Simulation summary

defect chalcopyrite manganese gallium sulfide (start: r²SCAN) was studied in G0W0@r2SCAN, where its band gap by G0W0 from r2SCAN equals 3.99 eV, its least direct gap within one spin by G0W0 from r2SCAN equals 3.99 eV, its splitting of the conduction edge between the spins by G0W0 from r2SCAN equals 0.00 eV and its splitting of the valence edge between the spins by G0W0 from r2SCAN equals 0.00 eV. As measured, it has a band gap of 3.47 eV (single crystal, in the basal plane, spectroscopic ellipsometry).